Simulation summary

formula, space group, case, theory, result, observed
RhNi3, P63/mmc, "(0001) surface, 6.1 Å film", PBEsol+DMFT, electronic specific heat coefficient C_el/T 57.80 mJ/(mol K²), -
scandium(III) formate (Sc(HCO2)3), No. 167, -, r2SCAN+rVV10, phonon entropy at 50 K 25 J/(mol K); phonon entropy at 100 K 70 J/(mol K); phonon entropy at 200 K 152 J/(mol K); phonon entropy at 298 K 216 J/(mol K); phonon entropy at 600 K 358 J/(mol K); phonon entropy at 1000 K 488 J/(mol K), -
Co5FeHf6, No. 71, -, r²SCAN, E_above_hull 3 meV/atom; E_coh 5.91 eV/atom; DOS(E_F) 0.39 per eV per atom; γ_band 11.0 mJ/(mol K²); D_calc 12.4 g/cm3; formation energy with SOC -0.382 eV/atom, -
Zn3AuNi, No. 11, -, r²SCAN, E_above_hull 60 meV/atom; E_coh 2.66 eV/atom; DOS(E_F) 0.28 per eV per atom; γ_band 3.35 mJ/(mol K²); D_calc 10.91 g/cm3; formation energy with SOC -0.173 eV/atom, -
LaIrSi, P63/mmc, -, r²SCAN, E_above_hull 83 meV/atom; E_coh 6.26 eV/atom; DOS(E_F) 0.74 per eV per atom; γ_band 5.19 mJ/(mol K²); D_calc 9.09 g/cm3; formation energy with SOC -1.018 eV/atom, "LaIrSi (P213): Sommerfeld coefficient 2.799 mJ/(mol K²) (at a low temperature, from the heat capacity, on a polycrystal)"
KTi3Bi5, P6/mmm, -, r2SCAN+rVV10, E_above_hull 0.0 meV/atom; E_coh 3.50 eV/atom; DOS(E_F) 0.50 per eV per atom; γ_band 10.53 mJ/(mol K²); D_calc 7.79 g/cm3; formation energy with SOC -0.320 eV/atom, -
SnLi2S3, No. 15, -, r²SCAN, heat capacity at 50 K and constant volume 27.6 J/(mol K); heat capacity at 100 K and constant volume 77.4 J/(mol K); heat capacity at 200 K and constant volume 123.0 J/(mol K); heat capacity at 298 K and constant volume 136.2 J/(mol K); heat capacity at 600 K and constant volume 146.4 J/(mol K); heat capacity at 1000 K and constant volume 148.2 J/(mol K), -
CoMoWTi, No. 44, under uniaxial strain of +1% in the [010] direction, PBEsol+DMFT, electronic specific heat coefficient C_el/T 15.900 mJ/(mol K²), -